[DFT-HSE06] In1 La2 O2 (space group I4/mmm): theoretical bandgap energy = 0.14 eV
[HSE06 + spin-orbit coupling] Al2 Ca2 O5 (space group Fmmm), electrons in the conduction band: maximum PF/τ at room temperature = 2.8 ×10¹⁰ W/(m K² s), maximum PF/τ at 600 K = 7.7 ×10¹⁰ W/(m K² s), maximum PF/τ at 900 K = 14 ×10¹⁰ W/(m K² s)
[DFT-PBE] Ba3 Bi2 O9 Te1 (space group P3̄c1): theoretical Eg (direct) = 2.22 eV
[DFT-r2SCAN] amorphous In₂O₃, point defect Pd(In), arithmetic mean over sites (remark: the same calculation in HSE06 failed its lab check; a learned potential made the glass; only 3 of 6 sites gave a value): (-1/-2) CTL above the VBM = 2.34 eV
[r²SCAN + spin-orbit coupling] AgAlSe2 (space group P42/m), holes: maximum PF/τ at room temperature = 7.6 ×10¹⁰ W/(m K² s), maximum PF/τ at 600 K = 18 ×10¹⁰ W/(m K² s), maximum PF/τ at 900 K = 26 ×10¹⁰ W/(m K² s)
[DFT-r2SCAN] CsCOF3 (space group P21/c): band gap pressure coefficient = 247 meV/GPa, theoretical band gap volume deformation potential = -3.78 eV, theoretical direct band gap deformation potential ∂Eg,dir/∂ln V = -3.83 eV, inverse volume compressibility = 15.3 GPa
[DFT-HSE06] As1 Li2 Na1 S4 (space group Pmn2₁): theoretical Eg (direct) = 3.46 eV, theoretical E_gap with SO coupling = 3.36 eV
[HSE06+D3] AgNO₃ phase II: theoretical Eg (direct) = 3.86 eV, crystal density = 4.34 g cm⁻³, signed distance to the hull of all other phases (positive above) = -84 meV per atom; vs experimental value: density = 4.3 g/cm³ (293 to 298 K)
[PET-OMAD-S (machine-learned potential)] Pd4 Ta1 W1 (space group P4/mmm): mean atomic volume = 15.1 Å^3/atom
[r²SCAN+rVV10] AuI (001) deposited on Cu₂O (111): work of separation (WoS) = 0.433 J/m2, shortest interfacial contact distance = 2.59 Å, interface dipole = -0.699 eV
[DFT-r2SCAN] In1 K1 P2 S7 (space group C2): mean atomic volume = 25.7 Å^3/atom; vs experimental value: volume = 24.74 Å³/atom (diffraction)
[DFT-r2SCAN] Ba2ZrTiO6 (space group Fm-3m): upper limit of the phonon spectrum = 779 1/cm, mean phonon frequency = 295 1/cm, Debye temperature from the mean lattice vibrational frequency = 566 K, maximum phonon gap = 183 1/cm, energy of zero-point lattice vibrations = 54.9 meV per atom, heat capacity per unit mass at constant volume and 298 K = 0.404 J/g·K
[DFT-PBEsol] Al4P3As (space group R3m), at 4 GPa: mean atomic volume = 20.1 Å^3/atom
[DFT-r2SCAN] Pt1 Zn1 Zr4 (space group I422) (remark: metallic, and in good metals electrons carry most of the heat): B/G = 5.07, longitudinal elastic wave velocity (vl) = 4.29 km/s, shear wave velocity = 1.69 km/s, mean sound velocity vm = 1.92 km/s, Debye temperature (ΘD) = 210 K, minimal lattice thermal conductivity (k_min) = 0.58 W m-1 K-1
[r²SCAN+rVV10] Cu1 Ni2 Pd1 (space group P2/m): electronic density of states near the Fermi level (within about 0.4 eV) = 0.902 states/eV per atom, spin polarization near the Fermi level = -63.44 %, maximum local spin moment = 0.793 μ_B
[r²SCAN with HSE06 band edges] La4 O7 S3 Si2 (space group I4₁/amd), point defect Mg(La), Wyckoff position 16h (0, 0.01, 0.34), at the chemical potential limit most favourable to the defect (remark: further charges may be stable): formation energy in the +1 charge state with the Fermi level at the valence band maximum = 0.98 eV, formation energy in the -1 charge state with the Fermi level at the valence band maximum = 2.76 eV
[DFT-r2SCAN] Cr1 F1 O4 Tl1 (space group C2/m): minimum chromium–oxygen bond distance d_min = 1.62 Å, minimum thallium–fluorine bond distance d_min = 2.19 Å
[DFT-r2SCAN] Au6 Ba2 Bi1 Si1 (space group R3̄m): R at λ = 450 nm = 55 %, R at λ = 550 nm = 57 %, R at λ = 633 nm = 57 %, R at λ = 650 nm = 58 %
[r²SCAN+rVV10] PtSnS4 (space group P2/m): average volume of platinum atoms by Bader partitioning = 15.9 Å^3, average volume of tin atoms by Bader partitioning = 14.6 Å^3, average volume of sulfur atoms by Bader partitioning = 23.8 Å^3
[r²SCAN with HSE06 band edges] wurtz-kesterite Li₂ZnSnSe₄, point defect V(Li), Wyckoff position 2a (0.25, 0.34, 0.76) (remark: further charges may be stable): number of unpaired electrons per defect of charge 0 = 1, number of unpaired electrons per defect of charge -1 = 0.00
[DFT-r2SCAN] O6 Rh1 Te1 Y1 (space group P3̄1c), for T = 300 K: lattice contribution to the thermal conductivity parallel to a = 16 W m-1 K-1, lattice thermal conductivity along the b axis = 16 W m-1 K-1, lattice thermal conductivity κl in the c direction = 9.4 W m-1 K-1
[DFT-r2SCAN] Ba1 In5 Pt1 (space group P4/mmm): imaginary part of the interband dielectric function at 3 eV = 10, imaginary part of the interband dielectric function at 5 eV = 5.1
[DFT-r2SCAN] Sb2 Si1 Y4 (space group I4̄2d): total magnon bandwidth W_mag = 629 meV
[DFT-r2SCAN] O7 S3 Si2 Sm4 (space group I4₁/amd): EFG tensor eigenvalue Vzz for Si = -2.63 ×10²¹ V/m², asymmetry parameter of the electric field gradient at Si = 0.97